Calculated properties

[r2SCAN+U] Cu2FeAsO6 [P1]: net spin moment = 0.00 μB per atom
[SCAN+rVV10] cubic BaFeO3: net spin moment = 0.80 μB per atom; vs measured: saturation moment per atom = 0.7 μB (cubic perovskite, powder, in a saturating field, magnetisation)
[r2SCAN] Nb3IrB4 [P-6m2]: net spin moment = 0.00 μB per atom
[PBEsol] CsCo3O6 [C2/m], (010) surface, 8.4 Å film: net spin moment = 0.40 μB per atom
[revPBE+D3] tetragonal FeTe [P4/nmm]: net spin moment = 1.01 μB per atom
[r2SCAN] Ca8In2Ga [C2/m]: net spin moment = 0.08 μB per atom
[r2SCAN] Y3Ir3Al [Cmcm]: net spin moment = 0.00 μB per atom
[r2SCANh] Ba7Cu16MnO16 [I-42m]: net spin moment = 0.12 μB per atom